First-principles data

DFT (r2SCAN) predicts that Ca3AlP3 [Pnma] has an energy above the ground-state hull of 0.0 meV/atom, an E_coh per atom of 4.13 eV per atom and a crystallographic density Dx of 2.50 g/cm^3.

Experiment gives Rb(H2SeO3)(HSeO3) (P212121) an optical gap of 4.84 eV (single crystal, 293 K, optical absorption edge). HSE06+D3 gives Rb(H2SeO3)(HSeO3) [P2_12_12_1, No. 19] a calculated bandgap energy of 5.69 eV.

Measurements on SmScO3 (Pnma) find a = 5.759, b = 7.963, c = 5.528 Å (orthorhombic perovskite, Pnma setting, powder X-ray diffraction, on the paper's own axes). revPBE predicts that orthorhombic perovskite SmScO3 has a lattice parameter along the a axis of 5.833 angstrom, a b of 8.103 angstrom and a c-axis length of 5.578 angstrom.

DFT-PBEsol gives intermetallic CaNi3ZnAl [P2/m, No. 10] (-1% uniaxial strain along [100]) a near-Fermi-level density of states (DOS, window half-width ≈ 0.2 eV) of 0.562 states/eV per atom, an elastic strain energy of 0.656 meV/atom and a uniaxial normal stress (compression negative) of -1.442 GPa.